Computed values

zinc blende BP in F4̄3m, #216, at 12 GPa by GLLB-SC → effective mass of electrons 0.32 m_e [observed: BP (zincblende, F-43m) at ambient pressure: electron mass 0.67 m_e (300 K)]
gamma-InSe, 2D slab, 1L by SevenNet-0+D3(BJ) (machine-learned potential) → cleavage energy 0.28 J m⁻²
tetragonal RbLaZr₂S₆ in P4/mmm, #123 by SevenNet-l3i5 (machine-learned potential) → lowest optical-branch frequency at the BZ center (negative for an imaginary mode) -93.84 1/cm
orthorhombic MgTi₃Ni₂B₄ in Pmmm, #47 by DFT (PBE) → density 5.08 g cm⁻³, decomposition energy (negative if stable) 46 meV/atom, atomization energy per atom 5.92 eV atom⁻¹, electronic density of states at the Fermi level N(EF) 0.56 per eV per atom
beta-Sn, at 2 GPa by DFT (PBEsol) (remark: without LO-TO splitting) → highest phonon wavenumber at q = 0 (without LO–TO splitting) 143 1/cm [observed: Sn (β-Sn, I41/amd) at ambient pressure: highest zone-centre phonon 132.5 cm⁻¹ (Γ5 mode, neutron scattering)]
hexagonal CdSe, neutral cadmium vacancy, 36-atom simulation cell by RPBE (remark: doubtful: the moment doesn't fit the electron count, so bands are partly filled on this k-mesh) → net μ_spin per cell 1.25 μ_B, maximum atom-resolved spin moment 0.256 μ_B
tetragonal Pd₄Se in P4̄2₁c, #114 by DFT-LDA → electronic DOS in a window of about ±0.2 eV centered on the Fermi energy 0.458 states/eV per atom
monoclinic Zr₅Os in C2/m, #12 by r2SCAN meta-GGA → magnetic moment per atom 0.00 μ_B/atom
triclinic Cr₂V₈O₁₁ in P1̄, #2 by r2SCAN+U → average volume per atom 10.2 Å^3/atom
Ti4Nb3Al9 in P4/mmm, neutral Al-on-Ti antisite (site 2 of 3), 32-atom cell by r2SCAN meta-GGA → electronic DOS in a window of about ±0.4 eV centered on the Fermi energy 0.549 states/eV per atom
hexagonal MoSeTe in P6̄m2, #187, (0001) biaxial strain, ε = -1.5% by DFT-LDA → lowest optical-branch frequency at the BZ center (negative for an imaginary mode) 29.62 1/cm
rock salt ZrC in Fm3̄m, #225, at 12 GPa by PET-OMAD-S (machine-learned potential) → average volume per atom 12.1 Å^3/atom [observed: ZrC (Fm-3m) at ambient pressure: volume 12.98 Å³/atom (298 K, diffraction)]